DFT results

* HfFeSb in P-62m: r2SCAN electron occupation of the 5p subshell per antimony atom 3.7, occupied Sb 5p band centre relative to E_F -4.72 eV
* rhombohedral Ba3Sc4O9 in R-3, No. 148, at 300 K: r2SCAN phononic part of the thermal conductivity 2.6 W/(m K), κ_lat without phonon-isotope scattering 2.6 W/(m K), phonon thermal conductivity κ_ph in grains of size 100 nm 2.3 W/(m K), phonon thermal diffusivity D_ph 1.1 mm²/s, volumetric heat capacity at constant volume 2.36 MJ/(m³ K), heat-capacity-weighted anharmonic phonon linewidth as a percentage of frequency 4.1
* tetragonal Ti6CN2(001) surface in P42/mnm, No. 136, terminated by Ti2N over Ti2C: r2SCAN work function Φ 3.07 eV
* orthorhombic Mn7SbO8(AsO4) in Imma, No. 74: HSE06 calculated lowest direct bandgap 2.09 eV, calculated SOC-corrected band gap 2.08 eV
* orthorhombic PdAu14Sb in Amm2, No. 38: r2SCAN calculated SOC-corrected band gap 0.00 eV
* Pt(110) on top of BiGaO3(001), coincidence cell 2: r²SCAN+rVV10 (remark: this method failed a lab check: work of separation) separation work 1.34 J m⁻²
* triclinic ZnAl2TaS6 in P-1, No. 2: r²SCAN+rVV10 E_form -1.05 eV/atom
* monoclinic ScRhO3(001) surface in P21/c, No. 14, terminated by half a layer of O over Sc, Sc, 2 O, 2 O, 4 Rh, 2 O, 2 O, Sc, Sc and 4 O: r2SCAN perpendicular relaxation of the outermost oxygen atoms away from the slab's central plane -0.09 angstrom
* monolayer ZnPS3 stacked on monolayer MoSe2: r²SCAN+rVV10 with HSE06 band edges conduction band step from MoSe2 to ZnPS3 0.485 eV
* monoclinic Li3MnCr2Se6 in C2/m, No. 12: r2SCAN mean net atomic charge of Li from Bader analysis 0.90 e, mean net atomic charge of Mn from Bader analysis 1.22 e, mean net atomic charge of Cr from Bader analysis 1.29 e, mean net atomic charge of Se from Bader analysis -1.08 e
* orthorhombic Si2CGe in Fmm2, No. 42, -2.4% uniaxial strain along [001]: GFN1-xTB (tight binding) (remark: without LO-TO splitting) highest phonon wavenumber at q = 0 (without LO–TO splitting) 612 cm⁻¹
* spinel LiTi2O4 in Fd-3m, No. 227: BEEF-vdW cell length a 8.463 angstrom; vs observed: a = 8.405 Å (spinel, powder X-ray diffraction)
* KN3 in R-3m: r²SCAN+D4 volume per atom 19.9 A^3/atom; vs observed: KN3 (I4/mcm): volume 16.62 Å³/atom (diffraction)
* tetragonal BaCaRhIn2 in P4/mmm, No. 123: r2SCAN magnitude of e²qQ/h at the In site 491 MHz, highest ν_NQR(In) 77.8 MHz
* L12 FeNi3: r²SCANh spin moment at the Fe site 3.45 Bohr magnetons, spin moment at the Ni site 0.96 Bohr magnetons; vs observed: ordered moment 2.97 μB (Cu3Au type, for Fe, ordered, neutron diffraction), ordered moment 0.65 μB (for Ni, neutron diffraction)
* Bi3InMo2O12 in C2/c, O vacancy, site 8f at 0.1 0.04 0.72: DD-RSH-CAM (remark: further charges may be stable) (+2/0) charge transition level above the VBM 3.75 eV
* cubic Ir13Al12Si16 in Pm-3m, No. 221: r2SCAN crystallographic density D_x 8.82 g cm⁻³, crystal binding energy relative to isolated atoms 5.79 eV/atom, electronic DOS g(E_F) 0.28 per eV per atom
* orthorhombic ZnHfWO6 in Pbcn, No. 60, gap: HSE06, wavelength: 480, thickness: 500: r²SCAN with independent particles and HSE06's gap, at long wavelengths static refractive index in the independent-particle approximation 2.14, long-wavelength birefringence in the independent-particle approximation 0.096
* orthorhombic MnRhGe in Pnma, No. 62: r2SCAN mean formation energy of a set of vacancies 1.49 eV
* MgSn2O3 in Pnma, interstitial H: DD-RSH-CAM (+1/−1) charge transition level above the VBM 1.47 eV, (+1/−1) charge transition level below the CBM 0.42 eV
* amorphous (Al2O3)0.418(SiO2)0.369(ZrO2)0.213: r²SCAN+rVV10 (remark: a learned potential made the glass) c_v (harmonic, 100 K) 0.217 kJ/(kg K), c_v (harmonic, 150 K) 0.365 kJ/(kg K), c_v (harmonic, 200 K) 0.492 kJ/(kg K), c_v (harmonic, 250 K) 0.596 kJ/(kg K), c_v (harmonic, 300 K) 0.679 kJ/(kg K), c_v (harmonic, 400 K) 0.797 kJ/(kg K)
* monoclinic AgInSn in C2/m, No. 12, +2% uniaxial strain along [001]: r2SCAN density of states within about 0.2 eV of the Fermi energy 0.438 states/eV per atom
* Y2Rh5ZnGa2 in P4/mbm: r2SCAN electron occupation of the 4s subshell per gallium atom 1.1, occupied Ga 4s band centre relative to E_F -7.38 eV, electron occupation of the 4p subshell per gallium atom 2.2, occupied Ga 4p band centre relative to E_F -3.31 eV
* ZnS (zinc sulfide), migration of the indium interstitial, zinc-blende, 3+ charge state: r2SCAN (remark: In r2SCAN a form with the displaced host atom further from the guest, or the host further rearranged, lies up to 0.3 eV below the lowest compact form; this method missed its lab check) migration energy for three-dimensional diffusion 1.56 eV